DFT results

Within r²SCAN, β-Ta (space group P4₂/mnm) (remark: In frozen waves, with the same functional and other k-points, the mode nearest to the one at 9i cm⁻¹ lies at 5, so that frequency is doubtful) is found to have a pressure coefficient of the highest-frequency mode of 1.7 cm-1/GPa, a −∂ln ν/∂ln V for the topmost phonon mode of 1.46, a lowest Grüneisen parameter among modes from 50 cm-1 upward of 0.8 and a bulk modulus of 205 GPa. Measurements on Ta (bcc, Im-3m) find a bulk modulus of 200 GPa. Within r²SCAN, Rh2O3 (space group Pbcn) is found to have a pressure coefficient of the highest-frequency mode of 3.8 cm-1/GPa, a −∂ln ν/∂ln V for the topmost phonon mode of 1.52, a lowest Grüneisen parameter among modes from 50 cm-1 upward of 0.62 and a bulk modulus of 262 GPa. Ca3Co4Sn13 (space group Pm-3n) was studied in r²SCAN, where its pressure coefficient of the highest-frequency mode equals 5.9 cm-1/GPa, its −∂ln ν/∂ln V for the topmost phonon mode equals 2.03, its lowest Grüneisen parameter among modes from 50 cm-1 upward equals 0.8 and its bulk modulus equals 76 GPa. Within r²SCAN, Nb2V2C3 (space group C2/m) is found to have a pressure coefficient of the highest-frequency mode of 4.2 cm-1/GPa, a −∂ln ν/∂ln V for the topmost phonon mode of 1.40, a lowest Grüneisen parameter among modes from 50 cm-1 upward of 0.63 and a bulk modulus of 235 GPa. Within r²SCAN, orthorhombic-I HfO₂ (space group Pbca) is found to have a pressure coefficient of the highest-frequency mode of 3.8 cm-1/GPa, a −∂ln ν/∂ln V for the topmost phonon mode of 1.15, a lowest Grüneisen parameter among modes from 50 cm-1 upward of 0.15 and a bulk modulus of 240 GPa. When HfO2 (Pbca) is measured, the bulk modulus is 220 GPa (at room temperature, by x-ray diffraction under pressure). Within r²SCAN+rVV10, cubic In₃AlSb₄ (space group P4̄3m) is found to have a pressure coefficient of the highest-frequency mode of 8.8 cm-1/GPa, a −∂ln ν/∂ln V for the topmost phonon mode of 1.44, a lowest Grüneisen parameter among modes from 50 cm-1 upward of -2.3 and a bulk modulus of 49 GPa. Within r²SCAN, cassiterite (SnO₂) is found to have a pressure coefficient of the highest-frequency mode of 6.1 cm-1/GPa, a −∂ln ν/∂ln V for the topmost phonon mode of 1.63, a lowest Grüneisen parameter among modes from 50 cm-1 upward of -6.2 and a bulk modulus of 203 GPa. Experiment gives SnO2 (P42/mnm) a bulk modulus of 218 GPa (rutile, K' fixed at 7). monoclinic Mg₂Si₂As₃P (space group C2) was studied in r²SCAN, where its pressure coefficient of the highest-frequency mode equals 9.2 cm-1/GPa, its −∂ln ν/∂ln V for the topmost phonon mode equals 1.39, its lowest Grüneisen parameter among modes from 50 cm-1 upward equals -1.3 and its bulk modulus equals 68 GPa.